Computed values

Q: What does r2SCAN give for Nb4PtTa5 in P4/mmm?
A: The partial DOS of Ta 5d states at EF per eV and Ta atom is 0.90, the partial DOS of Nb 4d states at EF per eV and Nb atom is 0.98 and the partial DOS of Pt 5d states at EF per eV and Pt atom is 0.32.

Task: estimate the r2SCAN result for B2CoIr5Sc2 in P4/mbm.
Answer: mean atoms-in-molecules (AIM) basin volume for Sc 9.3 Å^3, mean atoms-in-molecules (AIM) basin volume for Co 10.2 Å^3, mean atoms-in-molecules (AIM) basin volume for Ir 18.1 Å^3 and mean atoms-in-molecules (AIM) basin volume for B 6.4 Å^3

Task: estimate the r2SCAN result for In3S5Tl in C2/m.
Answer: V/N 24.3 Å³/atom
Experimentally, it has a volume of 23.56 Å³/atom (diffraction).

Q: What does r²SCAN+rVV10 give for DyLi3Sm2Te6 in C2/m (remark: 4f levels left out)?
A: The ΔE_hull is 1 meV/atom, the crystal density is 5.97 g/cm3 and the formation energy with SOC is -1.515 eV atom⁻¹.

Task: estimate the r2SCAN result for LaNb2O7Rb2 in Cmcm.
Answer: formation energy -2.92 eV atom⁻¹

Task: estimate the r2SCAN result for Au2Cu3Zn2 in C2/m.
Answer: partial DOS of Cu 3d states at EF per eV and Cu atom 0.083, partial DOS of Au 5d states at EF per eV and Au atom 0.079 and partial DOS of Zn 3d states at EF per eV and Zn atom 0.005

Task: estimate the PBEsol result for B2BaGeO6 in R-3 (under uniaxial strain of +1.5% in the [0001] direction).
Answer: static εr 10.6

Q: What does r2SCAN give for Ge3Li8Zn2 in R-3c?
A: The partial DOS of Zn 3d states at EF per eV and Zn atom is 0.008, the partial DOS of Ge 4s states at EF per eV and Ge atom is 0.003 and the partial DOS of Ge 4p states at EF per eV and Ge atom is 0.26.

Task: estimate the PBEsol result for Au2MnSn in Fm-3m (under uniaxial strain of -1.5% in the [111] direction).
Answer: calculated band gap 0.00 eV

Task: estimate the DD-RSH-CAM result for Zn vacancy in SrCaZnP2 in Cmc21.
Answer: trap level Et − Ev (2+/2−) 0.31 eV and trap depth Ec − Et (2+/2−) 0.91 eV

Task: estimate the r2SCAN result for Ta5Ga2C3 in R-3m.
Answer: Ga-site Vzz -13.0 ×10²¹ V/m², Ga quadrupolar asymmetry parameter ηQ 0.00, Ga quadrupolar coupling constant CQ (absolute value) 53.7 MHz and max. NQR freq. (Ga) 26.8 MHz

Q: What does r2SCAN give for Ir3Y2Zr in P63/mmc?
A: The bulk modulus B is 161 GPa.

Q: What does r2SCAN give for GaSnTi4 in P-6m2 (biaxially strained by -3% in the (11-20) plane)?
A: The DOS within ~0.2 eV of EF is 0.887 states/eV per atom, the energy relative to the unstrained structure is 25.16 meV/atom and the average in-plane stress (tensile positive) is -8.407 GPa.

Task: estimate the r2SCAN result for Ca2Au4Zn3Ge in P-4m2.
Answer: Ca-site Vzz 0.90 ×10²¹ V/m², Ca quadrupolar asymmetry parameter ηQ 0.65, Ca quadrupolar coupling constant CQ (absolute value) 0.889 MHz, max. NQR freq. (Ca) 0.182 MHz, Ge-site Vzz -3.39 ×10²¹ V/m² and Ge quadrupolar asymmetry parameter ηQ 0.00

Q: What does r²SCAN+rVV10 give for the (001) BiInSe2 surface in C2/m (terminated by half a layer of Se over In)?
A: The work function Φ is 4.27 eV.

Q: What does r2SCAN give for the 99Ru Mössbauer parameters of Ag2BaF8Ru in P2/m?
A: The isomer shift (IS) at the Ru site relative to Ru metal is -0.38 mm/s, the electric quadrupole interaction parameter eQV_zz for ruthenium is 1.46 mm/s, the Ru-site Vzz is 18.8 ×10²¹ V/m² and the Ru quadrupolar asymmetry parameter ηQ is 0.41.

Task: estimate the r²SCAN+rVV10 result for TaAlSi in Fdd2.
Answer: V/N 15.3 Å³/atom

Task: estimate the HSE06 result for LaNi2O8Sr3 in Amm2.
Answer: largest absolute integrated magnetization in any Ni atomic sphere 0.90 μB and largest absolute integrated magnetization in any O atomic sphere 0.11 μB

Task: estimate the r2SCAN result for CrGaV6 in Amm2.
Answer: V/N 13.2 Å³/atom

Q: What does r²SCAN+rVV10 give for TlAc3Se2 in Immm?
A: The distance between the nearest actinium and selenium atoms is 3.19 Å and the distance between the nearest thallium and actinium atoms is 3.24 Å.

Task: estimate the optB86b-vdW+U result for GdO4V in P2/c (constrained to the GdTaO4 lattice).
Answer: magnetic moment 1.17 Bohr magnetons per atom

Q: What does r2SCAN give for Ba2GeMg2Si in P4mm?
A: The plasma energy ħω_p is 1.19 eV, the Fermi velocity vF (rms) is 4.37 ×10⁵ m/s, the resistivity–mean free path product (ρλ) is 160 ×10⁻¹⁶ Ω m², the minimum plasma frequency is 0.77 eV, the maximum Drude plasma frequency is 1.35 eV and the ρλ product along the best axis is 131 ×10⁻¹⁶ Ω m².

Task: estimate the PBEsol result for a V_Cl^0 center in a sheet of AsClSe (supercell of 36 atoms) (remark: doubtful).
Answer: net μ_spin per cell 0.967 μB

Task: estimate the r2SCAN result for Al4CuY3 in Pmmn.
Answer: interband ε2 at 3 eV 12 and interband ε2 at 5 eV 7.4